Computed values

Calculations on AlLaO4Ra (space group P212121) with r2SCAN+U, at the ground state's structure yield an estimated EC − E_5d(Ce³⁺) of 0.79 eV.
Calculations on CrRu5Ta6 (space group Cmmm) with r2SCAN yield a tantalum 5d density of states at the Fermi energy per eV per tantalum atom of 0.85, a chromium 3d density of states at the Fermi energy per eV per chromium atom of 0.34 and a ruthenium 4d density of states at the Fermi energy per eV per ruthenium atom of 0.85.
With r2SCAN, we obtain for γ-sodium metaaluminate (at 600 K) a frequency below which phonons contribute 50% of κL of 70 cm^-1 and a frequency below which phonons contribute 90% of κL of 419 cm^-1.
Calculations on rocksalt yttrium monobismuthide with PBEsol + SOC yield an electron-phonon resistivity at 300 K of 24.0 μΩ·cm. Experiment gives it a resistivity of 20 μΩ cm (single crystal, 300 K, four-probe).
Calculations on FLaTe (space group P4/nmm) with PBEsol yield a V/N of 22.7 Å³ per atom.
Calculations on ErNaSe2 (space group R-3m) (at 600 K) with r2SCAN yield a lattice thermal conductivity along the a axis within a single 100 nm grain of 1.8 W/(m K), a lattice thermal conductivity along the b axis within a single 100 nm grain of 1.8 W/(m K) and an intragrain lattice thermal conductivity along c for a grain size of 100 nm of 0.60 W/(m K).
Calculations on CoNb6Sn2 (space group P-62m) with r2SCAN yield an average QTAIM atomic volume of Nb of 17.0 Å³, an average QTAIM atomic volume of Co of 15.7 Å³ and an average QTAIM atomic volume of Sn of 23.3 Å³.
With r2SCAN, we obtain for Ba3Tm2O5Cl2 (space group I4/mmm) (remark: 4f levels left out) an E_hull of 0.0 meV per atom and a ρ_calc of 6.34 g/cc.
Calculations on Ba6PS2At3 (space group C2/m) with r2SCAN+rVV10 yield a barium 5d density of states at the Fermi energy per eV per barium atom of 0.83, a phosphorus 3p density of states at the Fermi energy per eV per phosphorus atom of 0.038, a sulfur 3p density of states at the Fermi energy per eV per sulfur atom of 0.022 and an astatine 6p density of states at the Fermi energy per eV per astatine atom of 0.034.
With r2SCAN+rVV10 with HSE06 band edges, we obtain for a vanadium-for-Mg substitution in As4CdGe2Mg (space group I-4) (in the growth that favours it most) (remark: further charges may be stable) an E_f(q = +2, EF = E_VBM) of 1.19 eV, an E_f(q = +1, EF = E_VBM) of 0.71 eV, an E_f(q = 0, EF = E_VBM) of 1.32 eV, an E_f(q = -1, EF = E_VBM) of 2.74 eV and an E_f(q = -2, EF = E_VBM) of 4.49 eV.
With r2SCAN, we obtain for a (001)-oriented surface of DyFe2Si2 (space group I4/mmm) an electron work function of 2.55 eV.
Calculations on Al2CTe (space group I-42d) with r2SCAN yield a calculated direct gap Eg,dir of 1.075 eV.